Computed values

Li3Tl2RhO6 in C2/m by r2SCAN meta-GGA => formation energy relative to the convex hull 13 meV per atom, atomization energy per atom 3.95 eV per atom, mass per unit volume 7.67 g/cc, formation energy per atom including spin-orbit coupling -1.316 eV per atom
monoclinic ZrN$_{2}$H$_{4}$F$_{2}$ in C2/m by r²SCAN+rVV10 => formation energy relative to the convex hull 54 meV per atom, atomization energy per atom 4.54 eV per atom, mass per unit volume 3.01 g/cc
monoclinic Nb$_{2}$CoCa$_{3}$O$_{9}$ in P2$_{1}$/c by r²SCAN+U => ratio of bulk to shear moduli (K/G) 2.04, longitudinal elastic wave velocity (v$_{l}$) 7.46 km s⁻¹, shear wave velocity 4.06 km s⁻¹, average sound velocity 4.53 km s⁻¹, Debye temperature 589 K, κ$_{min}$ 1.7 W/(m·K)
orthorhombic Lu$_{2}$EuO$_{4}$ in Pnma by r2SCAN meta-GGA => ΔE to next VB (same spin) 0.00 eV
monoclinic SnTeSe$_{4}$ in C2/m, at 300 K by r²SCAN+rVV10 => intragranular κ$_{lat}$ along the a axis (grain size 100 nm) 0.67 W/(m·K), intragranular κ$_{lat}$ along the b axis (grain size 100 nm) 3.7 W/(m·K), κ$_{L}$ along c in a single 100 nm grain 3.4 W/(m·K)
monoclinic titanium disilicide in P2$_{1}$/m by r2SCAN meta-GGA => V/N 14.2 A^3/atom [measured: TiSi2 (Fddd): volume = 14.14 Å³/atom (diffraction)]
tetragonal Hf$_{3}$Ge$_{2}$ in P4/mbm, -3.6% biaxial strain in the (001) plane by rSCAN => D(E) averaged from about 0.2 eV below to about 0.2 eV above E$_{F}$ 0.616 states/eV per atom
CuAgIn2 in Amm2 by r2SCAN meta-GGA => bandwidth of hyperbolic dispersion 0.00 eV, average interband ε₂ between 800 and 2500 nm 50
YBi2O4I in P4/mmm by r2SCAN meta-GGA => 1D u$_{rms}$(Y) at 0 K 0.037 Å, 1D u$_{rms}$(Bi) at 0 K 0.030 Å, 1D u$_{rms}$(O) at 0 K 0.057 Å, 1D u$_{rms}$(I) at 0 K 0.044 Å
tetragonal Hg$_{2}$AgBSe$_{4}$ in I$\bar{4}$, conduction electrons by r²SCAN + spin-orbit coupling (remark: The undoped crystal's own electrons and holes change the coefficient by 10 μV/K or more up to 10¹⁸ per cm³ at 600 K and up to 10¹⁹ at 900 K, and the second set's often at heavier doping and lower temperature too. Those values hang on the gap, and on giving electrons and holes the same relaxation time. r2SCAN usually makes a gap too narrow. HSE06 gives these bands a gap of 0.59 eV) => Seebeck coefficient (1e+18 cm⁻³ doping, 300 K) -111 μV K⁻¹, Seebeck coefficient (1e+19 cm⁻³ doping, 300 K) -46 μV K⁻¹
CaTa4O11 in P6322 by r2SCAN meta-GGA => thermal expansion coefficient along the a axis at 300 K 7.4 10⁻⁶/K, α$_{b}$ (300 K) 7.4 10⁻⁶/K, lattice thermal expansion coefficient (1/c)(dc/dT) at 300 K -1.7 10⁻⁶/K
CdPuF5 in C2/c by r2SCAN meta-GGA => magnetisation μ$_{0M}$ 0.46 T
rhombohedral Sc$_{2}$SeS in R$\bar{3}$m, spin-orbit: if heavy by r²SCAN with the coupling to phonons => Sommerfeld coefficient γ (r2SCAN, SOC-corrected where applicable) 6.52 mJ/(mol K²)
monoclinic BiLa$_{3}$Pb$_{4}$O$_{14}$ in C2 by r2SCAN meta-GGA => V/N 15.2 A^3/atom
BaCa3Rh6Cu2 in R3m, -3.6% uniaxial strain along [0001], other dimensions held by r²SCAN+SOC => D(E) averaged from about 0.4 eV below to about 0.4 eV above E$_{F}$ 0.818 states/eV per atom
tetragonal AcSbS in P4/nmm by r²SCAN+rVV10 => magnitude of the S quadrupole coupling constant 3.96 MHz, max. NQR freq. (S) 1.98 MHz
AgPdPtF6 in P42nm by r2SCAN meta-GGA => palladium site moment 0.92 Bohr magnetons, platinum site moment -0.11 Bohr magnetons
orthorhombic Cu$_{2}$FrCl$_{3}$ in Cmcm by r²SCAN+rVV10 => ΔE$_{f}$ -1.19 eV per atom
Ba4OF6 in P42/nmc by r2SCAN meta-GGA => largest ω$_{LO}$ among the polar modes 401 1/cm
monoclinic ZnIrB in P2$_{1}$/m by r2SCAN meta-GGA => V/N 11.9 A^3/atom
hexagonal Cs$_{2}$Te$_{2}$ in P6$_{3}$/mmc by r²SCAN+rVV10 => mass per unit volume 4.32 g/cc, atomization energy per atom 2.70 eV per atom
tetragonal CoMgSc$_{2}$C in P4/mmm by r2SCAN meta-GGA => d$_{NN}$(Co–C) 1.83 Å, d$_{NN}$(Sc–C) 2.33 Å, d$_{NN}$(Sc–Mg) 2.97 Å
hexagonal Ni$_{9}$ZrHf$_{2}$(0001) surface in P6$_{3}$/mmc, no spin by r2SCAN meta-GGA => surface energy σ 2.23 J/m^2
Pnma Ru2Si(100) on P63/mmc Co(10-10) by r²SCAN+rVV10 => work of separation 4.83 J/m^2, minimum interfacial distance 2.39 Å, work function difference (Ru$_{2}$Si minus Co) 0.03 eV